DFT results

compound; symmetry; case; functional; volume [Å³/atom]; measured
Ti2Au3Zn3; R3m; -; DFT-r2SCAN; 15.8; -
Cd2MgHg2ZnS6; Cm; (001) plane strained biaxially by -3%; PET-OMAD-S (machine-learned potential); 22.9; -
urusovite CuAlO(AsO4); -; -; DFT-r2SCAN; 13.0; volume 12.97 Å³/atom (diffraction)
langasite-type Ca3Ga3TaSi2O14; -; -; HSE06+D3; 12.1; volume 12.35 Å³/atom (diffraction)
As2SSe2; C2/m; at 1 GPa; r²SCAN+D3(BJ); 22.6; -
Cd3HgS2Se2; R3m; -; DFT-r2SCAN; 27.2; -
In2Ga2PSbAs2; Pm; -; r²SCAN+SOC; 26.3; -
Cs2BiHgI6; P2_1/c; -; r²SCAN+rVV10; 45.2; -
Y3IrI3; P2_1/m; -; r²SCAN+rVV10; 31.8; -
CaCu4In; F-43m; uniaxial [001] strain of +0.75%; DFT-HSE06; 16.1; -
Ag14AuIn; Amm2; -; DFT-r2SCAN; 17.6; -
MgZrN2; I4_1/amd; (001) plane strained biaxially by -3%; DFT-r2SCAN; 11.1; -
Ti2Hf3WC3; P3m1; -; PET-OMAD-S (machine-learned potential); 14.3; -
Ca2NbMoO6; P2_1/c; -; r²SCAN+U; 12.2; -
F; C2/m; -; optB86b-vdW; 13.8; -
ScAuO2; R-3m; -; PET-OMat-S (machine-learned potential); 14.2; -